{"compound": "magnesium molybdenum boride (MgMoB4)", "space_group": "P6/mmm", "method": "r2SCAN meta-GGA", "volume [Å³ per atom]": 9}
{"compound": "Mn-Fe-Al compound MnFeAl2", "space_group": "P4/mmm", "method": "DFT (PBEsol)", "volume [Å³ per atom]": 12}
{"compound": "PaBi", "space_group": "Fm-3m", "system": "no spin", "method": "r2SCAN meta-GGA", "volume [Å³ per atom]": 31}
{"compound": "beta-PbO2", "space_group": "P42/mnm", "system": "+3% biaxial strain in the (001) plane", "expt.": "unstrained PbO2 (P42/mnm): volume = 13.88 Å³/atom (diffraction)", "method": "WC", "volume [Å³ per atom]": 15}
{"compound": "YCu3Au2", "space_group": "P6/mmm", "method": "r2SCAN meta-GGA", "volume [Å³ per atom]": 17}
{"compound": "scandium gallium silicide (Sc2GaSi)", "space_group": "P21/m", "method": "r2SCAN meta-GGA", "volume [Å³ per atom]": 19}
{"compound": "Cd2HgSSe2", "space_group": "I-4m2", "method": "DFT (PBEsol)", "volume [Å³ per atom]": 27}
{"compound": "CaNiBN", "space_group": "P4/nmm", "method": "r2SCAN meta-GGA", "volume [Å³ per atom]": 12}